First-principles data

When orthorhombic Mo2NbTa (Cmm2) is calculated with DFT (PBEsol) (remark: without LO-TO splitting), the ω_max(Γ) is 245 cm⁻¹. We ran PET-OMAD-S (machine-learned potential) on trigonal ZnCdSe2 (P3m1) (remark: without LO-TO splitting) and found that its ω_max(Γ) is 208 cm⁻¹. When 2H-ZnS (+2.25% biaxial strain in (0001), no Poisson relaxation) is calculated with Stillinger-Weber (force field) (remark: without LO-TO splitting), the ω_max(Γ) is 455 cm⁻¹. Experimentally, unstrained ZnS (F-43m) has a highest zone-centre phonon of 277 cm⁻¹ (Raman scattering at room temperature). When rock-salt SrO is calculated with DFT (r2SCAN) (remark: without LO-TO splitting), the ω_max(Γ) is 214 cm⁻¹. When it is measured, the highest zone-centre phonon is 224 cm⁻¹. When rhombohedral GaInPAs (R3m) is calculated with PET-OMAD-S (machine-learned potential) (remark: without LO-TO splitting), the ω_max(Γ) is 336 cm⁻¹. When L12 Cu3Pd (Pm-3m) (+0.8% (001) biaxial strain) is calculated with MEAM (force field) (remark: without LO-TO splitting), the ω_max(Γ) is 211 cm⁻¹. We ran DFT (r2SCAN) on cubic V3Al2K3O12 (Ia-3d) (remark: without LO-TO splitting) and found that its ω_max(Γ) is 932 cm⁻¹. We ran DFT (PBEsol) on w-BN (under 3 GPa pressure) (remark: without LO-TO splitting) and found that its ω_max(Γ) is 1122 cm⁻¹. In experiments on BN (hexagonal, P63/mmc) at ambient pressure, the highest zone-centre phonon is 1370 cm⁻¹ (Lorentz oscillator parameters from literature infrared data). We ran PET-MAD-S 1.6 (machine-learned potential) on rhombohedral Al2GaScN4 (R3m) (remark: without LO-TO splitting) and found that its ω_max(Γ) is 791 cm⁻¹. We ran DFT (PBEsol) on marcasite-type FeSe2 (Pnnm) (remark: without LO-TO splitting) and found that its ω_max(Γ) is 327 cm⁻¹. We ran MACE-MPA-0 (machine-learned potential) on B1 ScAs (+1.2% (001) biaxial strain) (remark: without LO-TO splitting) and found that its ω_max(Γ) is 226 cm⁻¹. We ran SevenNet-0 (machine-learned potential) on cubic NbSTe (F-43m) (remark: without LO-TO splitting) and found that its ω_max(Γ) is 335 cm⁻¹. We ran DFT (r2SCAN) on monoclinic Ga2O3 (Cc) (remark: without LO-TO splitting) and found that its ω_max(Γ) is 774 cm⁻¹. In the lab, Ga2O3 (monoclinic beta, C2/m) shows a highest zone-centre phonon of 766.9 cm⁻¹ (single crystal, 293 K, polarized micro-Raman). We ran PET-MAD-S 1.6 (machine-learned potential) on hexagonal RuWTaC (P-6m2) (remark: without LO-TO splitting) and found that its ω_max(Γ) is 660 cm⁻¹. When trigonal MoWC (P3m1) is calculated with PET-OMat-S (machine-learned potential) (remark: without LO-TO splitting), the ω_max(Γ) is 616 cm⁻¹. We ran DFT (LDA) on hexagonal BiSnK (P63mc) (remark: without LO-TO splitting) and found that its ω_max(Γ) is 156 cm⁻¹. When epsilon-TiH2 (under 12 GPa pressure) is calculated with DFT (LDA) (remark: without LO-TO splitting), the ω_max(Γ) is 1487 cm⁻¹. When rhombohedral C (R-3m) is calculated with PBE+rVV10L (remark: without LO-TO splitting), the ω_max(Γ) is 1575 cm⁻¹. Experiment gives C (diamond, Fd-3m) a highest zone-centre phonon of 1332.3 cm⁻¹ (triply degenerate, only first-order mode, Raman). We ran DFT (PBEsol) on cubic Ag2O (Pn-3m) (at 3 GPa) (remark: without LO-TO splitting) and found that its ω_max(Γ) is 597 cm⁻¹. As measured, Ag2O (Pn-3m) at ambient pressure has a highest zone-centre phonon of 540 cm⁻¹ (powder, 300 K, far-infrared absorption). When L11 PtCu (R-3m) (+1% biaxial strain in the (0001) plane) is calculated with PET-MAD-S 1.6 (machine-learned potential) (remark: without LO-TO splitting), the ω_max(Γ) is 246 cm⁻¹. We ran DFT (r2SCAN) on orthorhombic CN (Pnnm) (remark: without LO-TO splitting) and found that its ω_max(Γ) is 1351 cm⁻¹. As measured, CN (Pbca) has a highest zone-centre phonon of 2340 cm⁻¹ (20 K, Raman spectroscopy). When hexagonal close-packed Y is calculated with DFT (PBEsol) (remark: without LO-TO splitting), the ω_max(Γ) is 153 cm⁻¹. When Sr2CoTaO6 (Fm-3m) is calculated with DFT (r2SCAN) (remark: without LO-TO splitting), the ω_max(Γ) is 859 cm⁻¹. We ran PET-MAD-S 1.6 (machine-learned potential) on monoclinic Zn8S2Se3Te3 (Pm) (remark: without LO-TO splitting) and found that its ω_max(Γ) is 296 cm⁻¹.